Simulation summary

With HSE06+D3, we obtain for ZnCl2 [Pna21] a calculated minimum direct band gap of 5.57 eV, a density ρ of 3.10 g/cc and a decomposition energy (negative if stable) of 5 meV per atom. Experiment gives it a density of 2.98 g/cm³ (δ, calculated from lattice parameters).
Calculations on RbPb2Br5 [#140] (r2SCAN+rVV10 optimized structure) with mTASK yield a calculated minimum direct band gap of 4.79 eV. As measured, RbPb2Br5 (I4/mcm) has an optical gap of 3.51 eV (tetragonal layered, powder, optical absorption spectroscopy).
Calculations on Sr2MnWO6 [C2/m] with DFT-HSE06 yield a calculated minimum direct band gap of 3.04 eV and a calculated band-gap energy (incl. SOC) of 2.99 eV.
Calculations on Mn2AlO2F3 [#2] with r²SCAN+U yield a calculated minimum direct band gap of 3.31 eV.
With mBJ, we obtain for K2ReH9 [#189] (r2SCAN-optimized structure) a calculated minimum direct band gap of 6.86 eV.
Calculations on C15H13MnNO5 [#2] with r²SCAN+rVV10 yield a calculated minimum direct band gap of 1.18 eV.
With DFT-HSE06, we obtain for chalcopyrite BeSnP2 a calculated minimum direct band gap of 1.74 eV, a density ρ of 4.00 g/cc and a decomposition energy (negative if stable) of 14 meV per atom.
With r²SCANh, we obtain for Bi6Cu3S10I [#62] (r2SCAN-optimized structure) a calculated minimum direct band gap of 1.32 eV.
Calculations on KHg2InSe4 [#23] with DFT-HSE06 yield a calculated minimum direct band gap of 2.31 eV, a calculated band-gap energy (incl. SOC) of 2.07 eV and a calculated minimum direct band gap with spin-orbit coupling of 2.21 eV.
Calculations on Na3Se2S [#189] with DFT-HSE06 yield a calculated minimum direct band gap of 1.98 eV.
Calculations on Zn3BeSe4 [#160] with DFT-HSE06 yield a calculated minimum direct band gap of 2.83 eV.
Calculations on Cs2KInBi2 [Ibam] with r²SCAN+rVV10 yield a calculated minimum direct band gap of 0.73 eV and a calculated band-gap energy (incl. SOC) of 0.23 eV.
Calculations on PbOsCl6 [C2/c] with DFT-HSE06 yield a calculated minimum direct band gap of 1.68 eV.
With DFT-HSE06, we obtain for NiHfTeO6 [#163] a calculated minimum direct band gap of 4.47 eV and a calculated band-gap energy (incl. SOC) of 4.26 eV.
With DFT-HSE06, we obtain for Rb2SmYTe4 [P2/m] (remark: 4f levels left out) a calculated minimum direct band gap of 1.94 eV, a calculated band-gap energy (incl. SOC) of 1.64 eV and a calculated minimum direct band gap with spin-orbit coupling of 1.64 eV.
With r²SCANh, we obtain for CsLu7S11 [#64] a calculated minimum direct band gap of 2.96 eV.
With DFT-HSE06, we obtain for Tb(CH3ON)2(HCO2)3 [#5] (remark: 4f levels left out) a calculated minimum direct band gap of 6.51 eV.
With DFT-HSE06, we obtain for In2NpCl8 [#12] a calculated minimum direct band gap of 2.98 eV.
With DFT-HSE06, we obtain for C14H15NOS [#7] a calculated minimum direct band gap of 4.49 eV and a calculated band-gap energy (incl. SOC) of 4.49 eV.
With DFT-HSE06, we obtain for Na4Mn2O5 [#70] a calculated minimum direct band gap of 3.60 eV.
Calculations on Tl2AuBr4 [P4/mmm] with DFT-HSE06 yield a calculated minimum direct band gap of 1.41 eV and a calculated band-gap energy (incl. SOC) of 1.31 eV.
With DD-RSH-CAM with spin-orbit coupling, we obtain for calcium ferrite-type SrIn2O4 (r2SCAN-optimized structure) a calculated minimum direct band gap of 4.63 eV. In experiments on SrIn2O4 (Pnma), the band gap is 3.6 eV (tunnel structure).
Calculations on CsMgF3 [Pm-3m] with DFT-HSE06 yield a calculated minimum direct band gap of 9.09 eV, a calculated band-gap energy (incl. SOC) of 8.90 eV and a calculated minimum direct band gap with spin-orbit coupling of 8.90 eV.
With r²SCAN+rVV10, we obtain for Rb3Sc2NpTe6 [#12] a calculated minimum direct band gap of 1.02 eV and a calculated band-gap energy (incl. SOC) of 0.70 eV.